When ZnS (16-layer polytype, P63mc) is measured, the volume is 19.78 Å³/atom (diffraction). According to GGA-PBEsol, rock salt zinc sulfide (space group Fm-3m, no. 225) has a volume of 15.8 Å³/atom.

According to r²SCAN, tetragonal iron aluminate (FeAl₂O₄) (space group I4₁/amd, no. 141) has a largest atomic moment of 3.25 μB, a magnetisation of 0.00 T and a lead of parallel spins over the best other order of -24 meV per magnetic atom.

At the MACE-MPA-0+D3(BJ) (machine-learned potential) level, a 2D slab of monoclinic SnPtS₄ (space group P2/m, no. 10) (1 layer) shows a cleavage energy of 0.48 J/m2.

According to r2SCAN+D4, triclinic HClO₃ (space group P1, no. 1) has a net moment of 0.00 μB/atom.